DFT results

MgLa2SnO6 [R-3] | PBEsol | average volume per atom 12.8 Å^3/atom
ZrIn2Te3 [No. 12] | LDA | average volume per atom 29.6 Å^3/atom
Ti2O3 [No. 9] | r2SCAN+U | average volume per atom 11.3 Å^3/atom; vs measured: Ti2O3 (R-3c): volume 10.53 Å³/atom (diffraction)
Zn2P3N6 [I-43m] | r²SCAN | average volume per atom 11.7 Å^3/atom
MgAg2Cu [I4/mmm] | r²SCAN | average volume per atom 16.0 Å^3/atom
ZnSnP14 [Pnma], +3% uniaxial strain along [010] | WC | average volume per atom 19.7 Å^3/atom
CdS [P63mc] | r2SCAN+rVV10 | average volume per atom 25.0 Å^3/atom; vs measured: CdS (F-43m): volume 24.81 Å³/atom (diffraction)
Cd2CaK2S4 [No. 12] | r2SCAN+rVV10 | average volume per atom 25.6 Å^3/atom